Computed values

Calculations on wurtzite BP with PBE yield a calculated lowest direct band-gap energy E_dir of 2.748 eV. Measurements on BP (F-43m) find a smallest direct gap of 4.25 eV (film, photo- and electroreflectance).